ZnPdF6 [R-3], Li on Zn's site by r²SCAN with HSE06 band edges (remark: further charges may be stable) => ZPL energy for electron capture by the 0 charge state 2.75 eV, relaxation energy for electron capture in charge state 0 0.62 eV, mean energy of the phonons coupled to electron capture by a center of charge 0 56 meV, lower bound on the Huang–Rhys factor S for electron capture in charge state 0 11.0, classical activation energy for non-radiative electron capture by a centre of charge 0 1.83 eV, luminescence peak if a centre of charge 0 captures an electron radiatively 2.13 eV
MgAgAs-type GePtTi, +2% [001] uniaxial strain by PET-OMat-S (machine-learned potential) => strain-induced change in total energy 2.177 meV/atom, applied uniaxial stress (σ > 0 for tension) 1.992 GPa
CuPt-ordered InGaP2 [R3m] by HSE06 with spin–orbit coupling => thermopower S (undoped, T = 900 K) -426 μV K⁻¹
chalcopyrite InLiS2 by EV93 => mean clamped-ion dielectric constant 4.445, directionally averaged long-wavelength refractive index 2.108, birefringence Δn (n_e − n_o) 0.061 [lab value: InLiS2 (Pna21): refractive index = 2.2824 (at 532 nm, middle principal value, 293 K)]
orthorhombic Cr2Mo3O12 by r²SCAN+U => volumetric mass density 3.55 g/cm³, formation energy ΔE_cp relative to the most competing phases -21 meV/atom
AgAuCl6 [R-3, no. 148] by BEEF-vdW => V/N 26.1 Å³/atom
Cs2PdS2 [Cmc21, no. 36] by r²SCAN+D3(BJ) => E_form -1.09 eV per atom
CaP2Zn2 [P-3m1, no. 164] by r²SCAN => average on-site harmonic force constant for calcium 79 N/m, average on-site harmonic force constant for zinc 85 N/m, average on-site harmonic force constant for phosphorus 141 N/m
AuBaMgZn [R3m, no. 160] by mBEEF (remark: doubtful: it includes the strain energy of another functional's geometry) => E_form -0.53 eV per atom
MgPtTe2 [Immm, no. 71] by r²SCAN+rVV10 => real permittivity ε′ at 633 nm 22, ε_2 at 633 nm 20
BiHf2Ta [P4/mmm, no. 123] by r²SCAN => optical absorption per unit volume of a small spherical particle in water between 400 and 700 nm 12 μm²/μm³, optical absorption per unit volume of a small spherical particle in water between 700 and 1350 nm 4.3 μm²/μm³
FePt3O8 [P63mc] by r²SCAN => electric field gradient V_zz at Fe 0.05 ×10²¹ V/m², electric field gradient asymmetry η at the iron nucleus 0.00
Ag3Te3Y [R-3, no. 148] by r²SCAN+rVV10 => ab-plane effective electron mass 0.70 m_e, effective electron mass in the c direction 0.19 m_e
Se6TaZr2 [C2/m, no. 12] by r²SCAN+rVV10 => second-order elastic constant C44 29.0 GPa, second-order elastic constant C55 34.0 GPa, second-order elastic constant C66 22.9 GPa, second-order elastic constant C15 14.9 GPa, second-order elastic constant C25 8.0 GPa, second-order elastic constant C35 26.1 GPa
(114)-oriented Al5Fe2Ti surface [I4/mmm, no. 139] by r²SCAN => electron work function 4.50 eV
Ag3MnF6 [P21/c] by r²SCAN+U => shear elastic modulus 10.0 GPa, tensile modulus 28.5 GPa, Poisson's ratio 0.42, volumetric mass density 5.91 g/cm³, K 53.6 GPa, universal elastic anisotropy index 1.6
C17H13AgClN3O4S [P-1, no. 2] by r²SCAN+rVV10 => electric field gradient V_zz at Ag -20.5 ×10²¹ V/m², electric field gradient asymmetry η at the silver nucleus 0.75, electric field gradient V_zz at S 2.21 ×10²¹ V/m², electric field gradient asymmetry η at the sulfur nucleus 0.70, unsigned quadrupole coupling constant (QCC) of S 3.72 MHz, highest S NQR frequency 2.00 MHz
F3HLi4 [Pm-3m, no. 221], applied [110]–[001] shear of +1.5% by r²SCAN+D4 (remark: without LO-TO splitting) => highest-frequency Γ mode without LO–TO splitting 991 cm⁻¹
Au4Ca2Ga3Mn [P-4m2, no. 115] by r²SCAN => (ρλ)_max (worst transport axis) 43.0 ×10⁻¹⁶ Ω m²
V6PdPt [Pm-3], 1 + 1 superlattice by HSE12 => V/N 13.4 Å³/atom
Au3RbSe2 [P-3m1, no. 164] by r²SCAN+rVV10 => ab-plane effective electron mass 0.34 m_e, effective electron mass in the c direction 0.47 m_e
RhPdSn [Pnma] by r²SCAN => shear elastic modulus 43.2 GPa, tensile modulus 119 GPa, Poisson's ratio 0.38, volumetric mass density 11.2 g/cm³, K 167 GPa, universal elastic anisotropy index 0.60
Ni2Si2Zr [I4/mmm, no. 139] by WC => V/N 13.5 Å³/atom [lab value: volume = 13.61 Å³/atom (diffraction)]
Al4CoNiPt2 [P4mm, no. 99] by HSE => computed electronic band gap 0.00 eV
CsFeMo2O8 [P-3m1, no. 164] by HSE => computed electronic band gap 3.87 eV
rock-salt ClLi by GW (G0W0@r²SCAN) => computed electronic band gap 9.55 eV [lab value: band gap = 9.5 eV (rock-salt, approximate)]
Cu2FeGaO4 [P-3m1] by r²SCAN+U => paramagnetic Curie–Weiss temperature 2.5 K
In2SnO5 [Cmcm], Mg on In's site, in the growth that favours it most by r²SCAN with HSE06 band edges => formation energy at the VBM for charge state +2 0.77 eV, formation energy at the VBM for charge state 0 1.52 eV, formation energy at the VBM for charge state -1 2.83 eV
MoS2Se2Sn [C2/m, no. 12] by DFT-LDA => density of states within about 0.2 eV of the Fermi energy 0.498 states/eV per atom
In2OSc6 [Fm-3m, no. 225] by r²SCAN => magnetic moment 0.42 μB per atom
C3Cr2Yb2 [C2/m, no. 12] by r²SCAN => plasma energy ħω_p 1.85 eV, v_F,rms 1.89 ×10⁵ m/s, ρ·λ 29.3 ×10⁻¹⁶ Ω m², ħω_p,min 0.99 eV, highest plasma frequency ω_p in any direction 2.82 eV, ρ_0λ along the best axis 13.3 ×10⁻¹⁶ Ω m²
AlCoNiRh [Pmmm, no. 47] by r²SCAN => magnetic moment 0.67 μB per atom